First-principles data

When pyrite-type ZnSe2 in Pa-3, cubic is calculated with DFT-r2SCAN, the ΔH_f is -0.43 eV per atom. We ran vdW-DF-cx on As2Te2S in R-3m, rhombohedral and found that its ΔH_f is -0.07 eV per atom. We ran DFT-PBE on ZrHgCdIn in Pmmm and found that its ΔH_f is -0.22 eV per atom. We ran DFT-r2SCAN on NaPdAs in Cmcm and found that its ΔH_f is -0.56 eV per atom. We ran DFT-r2SCAN on SrYbRh4 in F-43m, cubic and found that its ΔH_f is -0.42 eV per atom. Experiment gives Nd2O3 (P-3m1) a formation enthalpy of -1808 kJ/mol (powder, 298 K, solution calorimetry). We ran DFT-r2SCAN on Nd2O3 in P4/mbm, tetragonal and found that its ΔH_f is -3.31 eV per atom. We ran vdW-DF3-opt2 on ThGa2C2 in P-3m1, trigonal and found that its ΔH_f is 0.15 eV per atom. When Cd4SiS6 in Cc, monoclinic is calculated with r²SCAN+rVV10, the ΔH_f is -0.80 eV per atom. When LiCuAu2 in P4/mmm, tetragonal is calculated with DFT-r2SCAN, the ΔH_f is -0.32 eV per atom. We ran rev-vdW-DF2 on SnGeOF2 in C2/m, monoclinic and found that its ΔH_f is -1.92 eV per atom. We ran DFT-r2SCAN on PbAlO3 in R3, rhombohedral and found that its ΔH_f is -2.05 eV per atom. When TaOsIrSi in P63mc, hexagonal is calculated with DFT-r2SCAN, the ΔH_f is -0.51 eV per atom. When LuRh6Ge4 in P-6m2 is calculated with DFT-r2SCAN, the ΔH_f is -0.75 eV per atom. When Mn2NH in P4/mmm is calculated with DFT-r2SCAN, the ΔH_f is -0.36 eV per atom. When RbKHgS2 in P4/nmm, tetragonal is calculated with DFT-r2SCAN, the ΔH_f is -1.01 eV per atom. When HP-LaPdSn is calculated with DFT-PBE, the ΔH_f is -0.94 eV per atom. We ran DFT-r2SCAN on CuReN2 in P63/mmc, hexagonal and found that its ΔH_f is -0.17 eV per atom. We ran DFT-r2SCAN on In2Sn3Te4 in P-3m1, trigonal and found that its ΔH_f is -0.27 eV per atom. We ran r²SCAN+rVV10 on chalcopyrite AgAlSe2 in I-42d, tetragonal and found that its ΔH_f is -0.71 eV per atom. When orthorhombic AgAlO2 is calculated with DFT-r2SCAN, the ΔH_f is -2.10 eV per atom. We ran DFT-r2SCAN on Pb2FeWO6 in Fm-3m, cubic and found that its ΔH_f is -1.73 eV per atom. In experiments on CuCl2 (C2/m), the formation enthalpy is -220.1 kJ/mol (298 K). When tolbachite (CuCl2) in C2/m is calculated with r²SCAN+rVV10, the ΔH_f is -0.80 eV per atom. When BaSb2S4 in P21 is calculated with r²SCAN+rVV10, the ΔH_f is -0.96 eV per atom. When Pb5S4Br2 in C2/m, monoclinic is calculated with r²SCAN+rVV10, the ΔH_f is -0.75 eV per atom. When Li2PtH4 in I4/mmm, tetragonal is calculated with DFT-r2SCAN, the ΔH_f is -0.47 eV per atom. When fluoroperovskite CsCaF3 is calculated with DFT-r2SCAN, the ΔH_f is -3.75 eV per atom. Experiment gives WTe2 (Pmn21) a formation enthalpy of -38 kJ/mol (single crystal, 298.15 K, fluorine combustion calorimetry). We ran r²SCAN+rVV10 on 1T-WTe2 and found that its ΔH_f is 0.12 eV per atom. We ran DFT-PBEsol on Ca2Au in I4/mmm, tetragonal and found that its ΔH_f is -0.52 eV per atom. When AcGaO3 in R-3c, rhombohedral is calculated with DFT-HSE06, the ΔH_f is -2.78 eV per atom. When Cs2TlCrF6 in Fm-3m, cubic is calculated with DFT-PBE, the ΔH_f is -2.61 eV per atom. When Nb2Mo2O11 in C2, monoclinic is calculated with DFT-r2SCAN, the ΔH_f is -2.45 eV per atom. When BaZn2Sb2 in I4/mmm, tetragonal is calculated with r²SCAN+rVV10, the ΔH_f is -0.61 eV per atom.